Calculated properties

* SrMg2As2 (P-3m1, #164), temperature: 300, grain: 50: Boltzmann equation in r2SCAN mean lattice thermal conductivity at 300 K by the Boltzmann equation in r2SCAN 8.21 W/(m K), lattice thermal conductivity in its worst direction at 300 K by the Boltzmann equation in r2SCAN 7.90 W/(m K), ratio of the best direction's lattice thermal conductivity to the worst's at 300 K by the Boltzmann equation in r2SCAN 1.06, mean width of the phonons, as a share of their frequency, at 300 K by the Boltzmann equation in r2SCAN 0.9 %, share of the lattice thermal conductivity that is tunnelling between modes at 300 K by the Boltzmann equation in r2SCAN 1 %, lattice thermal conductivity in r2SCAN at 300 K in grains of 50 nm 4.4 W/(m K)
* Ge grown at 550 °C and doped with Ga to 10^20.3 cm⁻³: VASP (PBEsol with hybrid band edges) log10 of the holes per cm³ 20.30
* cadmium metaarsenate (P-31m, #162): PBEsol (remark: doubtful) hole mass (harmonic mean over directions) 1.915 m_e
* Ac2Mn2O7 (Cmcm, #63): r²SCAN theoretical band gap 0.32 eV
* Te3SeO8 (P2_1, #4): HSE06+D3 theoretical band gap 4.27 eV
* ZnSO4 (I-4): PBE theoretical band gap 4.51 eV
* Pb5Br4F6 (I4/mmm, #139): r²SCAN density 7.58 g/cm³, energy above competing phases 3 meV/atom, cohesive energy 3.64 eV/atom
* ordered InP0.5Sb0.5 (P3m1, #156): PBE (remark: doubtful: the k-mesh, or the interpolation on it, may be too coarse) shear modulus (Hill average) 21.63 GPa, Young's modulus (Hill average) 55.86 GPa, elastic constant C11 74.08 GPa, elastic constant C12 33.41 GPa, Poisson's ratio (Hill average) 0.291, longitudinal speed of sound in a polycrystal 3.804 km/s
* cubic nickel diphosphide: PBEsol volume 13.1 Å³/atom [expt.: NiP2 (C2/c): volume = 14.59 Å³/atom (diffraction)]
* TaSiC2 (P3m1): r²SCAN resistivity times mean free path, ρλ (mean over directions) 14.52 10⁻¹⁶ Ω m², resistivity times mean free path, ρλ (in the basal plane) 14.28 10⁻¹⁶ Ω m², resistivity times mean free path, ρλ (along c) 15.02 10⁻¹⁶ Ω m², Poisson's ratio (Hill average) 0.273, longitudinal speed of sound in a polycrystal 6.748 km/s, transverse speed of sound in a polycrystal 3.772 km/s
* B7N4P3 (R3m, #160), -0.75% biaxial strain in the (0001) plane: r²SCAN density of states within about 0.4 eV of the Fermi level 0.041 states/eV per atom
* KAuPo (I4_1md, #109): r2SCAN+rVV10 density 7.49 g/cm³, energy above competing phases 51 meV/atom, cohesive energy 2.93 eV/atom, states at Fermi level 0.03 per eV per atom